optB88-vdW gives HNiS2 (Pmn21) (on the lattice of HRhS2) a DOS within ~0.2 eV of EF of 0.385 states/eV per atom.
DFT (r2SCAN) predicts that CaIr5Si3 (Pnma) has a formation enthalpy of -0.8 eV per atom.
DFT (r2SCAN) gives Co2Rh5Ir3 (C2/m) an electric field gradient Vzz at Co of -2.64 ×10²¹ V/m², an EFG asymmetry (Co) of 0.27, a size of the Co NMR quadrupolar coupling CQ of 26.8 MHz and a highest NQR transition frequency for Co of 5.70 MHz.
DFT (r2SCAN) gives MgNi2Ga2 (P-3m1) a Ni 3d contribution to N(EF) in states per eV per Ni atom of 0.49, a Ga 4s contribution to N(EF) in states per eV per Ga atom of 0.058 and a Ga 4p contribution to N(EF) in states per eV per Ga atom of 0.39.
r2SCAN+U predicts that Rb2PaPuO6 (P4/mmm) has a formation enthalpy of -3.1 eV per atom.
DFT (r2SCAN) gives Mg4Pt3Au (R-3m) an imaginary part of the dielectric constant due to interband transitions at 3 eV of 6.1 and an imaginary part of the dielectric constant due to interband transitions at 5 eV of 3.6.
PBEsol+U gives tetragonal BTO (remark: doubtful: it includes the strain energy of another functional's geometry) an energy relative to the Amm2 phase of -3.19 meV atom⁻¹.
r2SCAN with HSE06 band edges gives substitutional nitrogen on the oxygen site in ordered Ge0.5Si0.5O2 (P3_121) (site 6c at 0.13 0.72 0.79) a ZPL position for hole capture by a center of charge -1 of 3.57 eV, a Franck–Condon shift for hole capture at charge -1 of 1.20 eV, an average phonon energy ⟨ħω⟩ for hole trapping at a defect of charge -1 of 84 meV, a Huang–Rhys factor S (lower bound, hole capture, q = -1) of 14.3, a classical barrier height Eb for nonradiative h⁺ capture at q = -1 of 1.17 eV and a peak emission energy Eem for hole capture at charge -1 (if radiative) of 2.37 eV.
DFT (r2SCAN) gives Rb3GaO3 (C2/m) a rate of change of the band gap with pressure of 112 meV/GPa, a calculated bandgap volume deformation potential αV of -4.32 eV, a calculated logarithmic volume derivative of the minimum direct bandgap of -4.32 eV and an incompressibility K of 38.7 GPa.
DFT (r2SCAN) predicts that ordered W0.75Mo0.25 (Immm) has an average on-site IFC (W) of 286 N/m and an average on-site IFC (Mo) of 280 N/m.
DFT (r2SCAN) predicts that ruthenium(IV) oxide (P4_2/mnm) (+2% biaxial strain in the (110) plane) has a volume of 11 Å³ per atom. In the lab, unstrained RuO2 (P42/mnm) shows a volume of 10.45 Å³/atom (diffraction).
DFT (r2SCAN) gives tin hypothiodiphosphate (P2_1/c) a vibrational free energy at 50 K of 42 meV atom⁻¹, a vibrational free energy at 100 K of 38 meV atom⁻¹, a vibrational free energy at 200 K of 18 meV atom⁻¹, a vibrational free energy at 298 K of -10 meV atom⁻¹, a vibrational free energy at 600 K of -138 meV atom⁻¹ and a vibrational free energy at 1000 K of -366 meV atom⁻¹.
GW (G0W0 from r2SCAN) predicts that zinc sulphide (P3m1) (+1.8% shear strain between [0001] and [1-100]) has a calculated minimum direct energy gap of 3.633 eV. Experiment gives unstrained ZnS (β, zincblende, F-43m) a band gap of 3.84 eV.
HSE06 with spin–orbit coupling predicts that electrons in CoGeS (P21/c) has an absolute Seebeck coefficient S(T = 600 K) at doping level N = 1e+18 cm⁻³ of 139 μV/K, an absolute Seebeck coefficient S(T = 600 K) at doping level N = 1e+19 cm⁻³ of -234 μV/K, an absolute Seebeck coefficient S(T = 600 K) at doping level N = 1e+20 cm⁻³ of -344 μV/K and an absolute Seebeck coefficient S(T = 600 K) at doping level N = 1e+21 cm⁻³ of -159 μV/K.
DFT (r2SCAN) gives half-Heusler NbRhSn an E_above_hull of 0.0 meV atom⁻¹, a cohesion energy of 5.62 eV per atom, a crystal density of 8.91 g/cm3 and a formation energy with SOC of -0.578 eV per atom. Measurements on it find a density of 9.06 g/cm³ (AgAsMg type, powder, X-ray density).
DFT (r2SCAN) gives BaCr4S7 (P2_1/c) an ω_max of 394 cm⁻¹, an average phonon frequency ⟨ω⟩ of 229 cm⁻¹, a Debye temperature ΘD based on the mean phonon frequency ⟨ω⟩ of 439 K, a largest gap in the phonon spectrum of 0 cm⁻¹, a vibrational energy at 0 K of 42.6 meV atom⁻¹ and a specific isochoric heat capacity cv at T = 298 K of 0.468 J/(g K).